First-principles data

r2SCAN meta-GGA gives ScAg₈In₂ (C2/m, No. 12) a closest Ag–In contact distance of 2.87 Å, an Ag–Ag nearest-neighbor distance of 2.88 Å and a closest Sc–Ag contact distance of 2.91 Å.
r2SCAN meta-GGA predicts that Ba₃ZrOs₂O₉ (P6₃/mmc, No. 194) has a closest Os–O contact distance of 2.00 Å, a closest Zr–O contact distance of 2.09 Å and a closest Ba–O contact distance of 2.82 Å.
r2SCAN+rVV10 gives TaIrS₄ (Pmn2₁, No. 31) a layer thickness d (between outermost atomic centres) of 3.29 Å, a layer strain upon isolation from the bulk of 0.0 %, a centre-to-centre layer separation in the crystal of 5.93 Å and a closest interlayer contact distance of 3.51 Å.
r2SCAN meta-GGA gives Ni₇Si (Fm-3m, No. 225) (remark: doubtful) a ΔH_f of -0.20 eV per atom.
HSE06 hybrid DFT predicts that cubic Y2O3 (Ia-3) has an atomic volume of 14.8 Å³/atom. Experiment gives it a volume of 14.89 Å³/atom (diffraction).
r2SCAN meta-GGA gives Ti₂AlN (P6₃/mmc, No. 194) a directionally averaged linear thermal expansion coefficient α_L at 100 K of 2.5 10⁻⁶/K, a directionally averaged linear thermal expansion coefficient α_L at 200 K of 5.8 10⁻⁶/K, a directionally averaged linear thermal expansion coefficient α_L at 300 K of 7.3 10⁻⁶/K, a directionally averaged linear thermal expansion coefficient α_L at 400 K of 8.0 10⁻⁶/K, a directionally averaged linear thermal expansion coefficient α_L at 500 K of 8.4 10⁻⁶/K and a directionally averaged linear thermal expansion coefficient α_L at 700 K of 8.9 10⁻⁶/K. Experiment gives it a linear thermal expansion coefficient of 8.8 10⁻⁶/K (polycrystal, 298 to 1573 K, dilatometry).
HSE06 hybrid DFT gives BaIr₂F₁₂ (P-1, No. 2) a magnitude of the largest Ir magnetic moment within atomic spheres of 0.90 μ_B and a magnitude of the largest F magnetic moment within atomic spheres of 0.22 μ_B.
r2SCAN+rVV10 gives AgSbS (Pnma) (at 300 K) a median phonon MFP for thermal transport of 3.9 nm, a median v_g of heat-carrying phonons of 1.3 km s⁻¹ and a median τ_ph (heat carriers) of 3.0 ps.
r2SCAN+rVV10 gives a film of orthorhombic HfGeTe₄(010) on orthorhombic Bi₂GeO₅(110) a work of separation per unit area of 0.265 J/m², a minimum atom–atom distance between film and substrate of 2.72 Å and an interface dipole potential step ΔV of 0.480 eV.
HSE06 hybrid DFT gives C2H2CdClN3 (C2/c) a theoretical E_g (direct) of 5.23 eV and a theoretical electronic band gap E_g with SOC included of 5.04 eV.
r2SCAN meta-GGA gives Au₈Zn (Immm, No. 71) a N(E_F) including spin-orbit coupling of 0.31 per eV per atom.
r2SCAN+rVV10 gives C12H14AgN7O3 (C2/c) an E_above_hull of 342 meV atom⁻¹, a cohesive energy of 4.67 eV per atom and a crystallographic density D_x of 2.05 g cm⁻³.
r2SCAN meta-GGA gives La₄O₄S₃ (Amm2, No. 38) (for T = 600 K) an intragranular κ_lat along the a axis (grain size 100 nm) of 2.5 W/m·K, a phonon thermal conductivity in the b direction inside one 100 nm grain of 3.1 W/m·K and a κ_L along c in a single 100 nm grain of 1.2 W/m·K.
r2SCAN meta-GGA predicts that BaMg₃Ge₂ (C2/m, No. 12) has a C46 of -7.1 GPa.
r2SCAN+rVV10 gives C₁₂H₁₄CdCl₄N₂ (P2₁/c, No. 14) a hole effective mass at 10° from the c axis of 12 m_0, a valence-band hole effective mass at an angle of 10° to the reciprocal axis a* of 27 m_0 and a hole effective mass along [010] of 45 m_0.
r2SCAN meta-GGA gives CuSnAs₂ (I-42d, No. 122) a Drude plasma energy ħΩ_p of 4.24 eV, an rms Fermi velocity ⟨v_F²⟩^(1/2) of 5.28 ×10⁵ m/s, a ρλ of 16.2 ×10⁻¹⁶ Ω m², a smallest principal plasma frequency of 4.18 eV, a Drude plasma energy (maximum over directions) of 4.34 eV and a ρ × λ (best axis) of 15.9 ×10⁻¹⁶ Ω m².
r2SCAN meta-GGA predicts that RbAgCeF6 (P312) has a K_0 of 20 GPa.
r2SCAN+U gives NiAu₂ScO₆ (C2/c, No. 15) a closest Ni–O contact distance of 1.93 Å, a closest Au–O contact distance of 1.97 Å and a closest Sc–O contact distance of 2.03 Å.
r2SCAN+rVV10 gives amorphous Si29Ga8Te63 (remark: a learned potential made the glass) a dens. of 4.466 g cm⁻³, a Young's modulus (Y) of 19.481 GPa, an average coordination number Z of 2.823, an average bond length of 2.552 Å and an energy of formation ΔE_f of -0.042 eV per atom.
r2SCAN meta-GGA gives ordered Hf₂BiSb₀.₅As₀.₅ (P-3m1, No. 164) a Sb quadrupolar coupling magnitude of 37.9 MHz, a max. NQR freq. (Sb) of 11.4 MHz, an EFG V_zz (As) of 0.20 ×10²¹ V/m², a η_Q(As) of 0.00, an As quadrupolar coupling magnitude of 1.49 MHz and a max. NQR freq. (As) of 0.743 MHz.
r2SCAN meta-GGA gives RaSc₂F₈ (C2, No. 5) an E_above_hull of 0.0 meV atom⁻¹, a cohesive energy of 5.73 eV per atom, a crystallographic density D_x of 4.56 g cm⁻³ and an energy of formation including the spin-orbit interaction of -4.228 eV per atom.
r2SCAN meta-GGA predicts that Ba₄BiTeSBr (I-4m2, No. 119) has an atomic volume of 40.9 Å³/atom.
r2SCAN meta-GGA predicts that RaPdO₂ (Cmcm, No. 63) has a ΔH_f of -1.72 eV per atom.
r2SCAN meta-GGA predicts that TlRa₂Cu₂CmO₇ (Pmm2, No. 25) has a ΔH_f of -1.93 eV per atom.
r2SCAN meta-GGA predicts that Ca₂ScMgO (P4/mmm, No. 123) has a ρ × λ (worst axis) of 34.0 ×10⁻¹⁶ Ω m².
r2SCAN+rVV10 gives a film of trigonal SnSe₂(0001) on orthorhombic SiS₂(110) a work of separation per unit area of 0.147 J/m², a minimum atom–atom distance between film and substrate of 3.33 Å and an interface dipole potential step ΔV of 0.0391 eV.
r2SCAN+D4 gives neutral interstitial Cs in CsCuSe (Cmcm, No. 63) (simulation box of 36 atoms) (remark: doubtful) a net magnetic moment of the simulation cell (spin only) of 0.250 μ_B and a largest on-site spin moment of 0.007 μ_B.
r2SCAN meta-GGA gives LiSGaF (LiSrGaF₆) (P-31c, No. 163) a closest Ga–F contact distance of 1.89 Å, a closest Li–F contact distance of 2.01 Å and a closest Sr–F contact distance of 2.43 Å.
r2SCAN+rVV10 predicts that a-As₁₃Sb₃₄Se₅₃ (remark: a learned potential made the glass) has a mass density ρ_m of 5.14 g cm⁻³.
r2SCAN meta-GGA predicts that Sc₇Zr (Pmm2, No. 25) has a ΔH_f of 0.00 eV per atom.
r2SCAN meta-GGA predicts that BaPtZn₂Sn (I4mm, No. 107) has an ε′(633 nm) of -6.7 and an optical dielectric constant (imaginary part, 633 nm) of 24.
r2SCAN+rVV10 and HSE06 gives KEuPS₄ (Pnma, No. 62) a strongest IR peak position of 557 1/cm, an I_IR of the strongest band of 501 km/mol, a total IR intensity of 1787 km/mol and a frequency of the highest polar LO mode of 599 1/cm.